Simulation summary

* ZrCuCsSe3 [Cmcm]: PBEsol, harmonic ω_upper/ω_lower for the first phonon band gap (PBEsol, 1 if none) 1, phonon zero-point energy (ZPE) with the PBEsol functional 23.5 meV atom⁻¹, PBEsol vibrational entropy S_vib at 298 K 247.2 J/(mol K)
* AlNb [Cmmm]: PBEsol+DMFT electronic heat capacity coefficient 2.370 mJ/(mol K²)
* GaFe3Si2 [P6/mmm]: PBEsol+DMFT electronic heat capacity coefficient 85.08 mJ/(mol K²)
* NiMgP2O7 [P-1]: r2SCAN+U CV at 50 K 19 J/(mol K), CV at 100 K 64 J/(mol K), CV at 200 K 134 J/(mol K), CV at 298 K 176 J/(mol K), CV at 600 K 235 J/(mol K), CV at 1000 K 258 J/(mol K)
* CuBaO2 [P3_121]: r²SCAN ΔE_hull 91 meV atom⁻¹, E_coh 4.68 eV atom⁻¹, DOS at EF 0.09 per eV per atom, Sommerfeld parameter γ from the bare DOS at EF 0.84 mJ/(mol K²), volumetric mass density 5.90 g/cm3
* Ca2MgFeC4O12 [P-1]: r2SCAN+U vib. entropy (50 K) 18 J/(mol K), vib. entropy (100 K) 80 J/(mol K), vib. entropy (200 K) 216 J/(mol K), vib. entropy (298 K) 328 J/(mol K), vib. entropy (600 K) 582 J/(mol K), vib. entropy (1000 K) 806 J/(mol K)
* Ga4Ag4Cu [I4/mmm]: r²SCAN ΔE_hull 107 meV atom⁻¹, E_coh 2.90 eV atom⁻¹, DOS at EF 0.28 per eV per atom, Sommerfeld parameter γ from the bare DOS at EF 6.03 mJ/(mol K²), volumetric mass density 8.78 g/cm3
* RhSb2 [Pnnm]: r²SCAN ΔE_hull 20 meV atom⁻¹, E_coh 3.99 eV atom⁻¹, DOS at EF 0.23 per eV per atom, Sommerfeld parameter γ from the bare DOS at EF 1.62 mJ/(mol K²), volumetric mass density 8.62 g/cm3, formation energy E_f calculated with spin–orbit coupling (SOC) -0.481 eV atom⁻¹ [expt.: RhSb2 (P21/c): density = 8.89 g/cm³ (X-ray)]
* Ni4AlCa [F-43m], in the unit cell of CaMgNi4: PBEsol+DMFT electronic heat capacity coefficient 16.614 mJ/(mol K²)
* MgScGe [P-62m]: r²SCAN ΔE_hull 62 meV atom⁻¹, E_coh 3.79 eV atom⁻¹, DOS at EF 0.34 per eV per atom, Sommerfeld parameter γ from the bare DOS at EF 2.40 mJ/(mol K²), volumetric mass density 4.00 g/cm3
* AlNiCo8Nb2 [P3m1]: PBEsol+DMFT electronic heat capacity coefficient 74.64 mJ/(mol K²)
* Cr2AlC MAX phase [P63/mmc], double counting: fixed, bands: pbesol, kelvin: 600: PBEsol+DMFT at 600 K with a fixed double counting, paramagnetic paramagnetic DMFT band gap 0.0 eV, m*/m_band (DMFT) 1.38, Sommerfeld coefficient γ per formula unit from DMFT 9.2 mJ/(mol K²), largest dynamically screened local magnetic moment along a single axis in the paramagnetic phase (DMFT) 0.35 Bohr magnetons, largest instantaneous local magnetic moment along one axis from DMFT 1.934 Bohr magnetons [expt.: Cr2AlC (MAX phase, P63/mmc): band gap = 0 eV (a metal, no gap); Cr2AlC (P63/mmc): Sommerfeld coefficient = 17.16 mJ/(mol K²) (on a polycrystal)]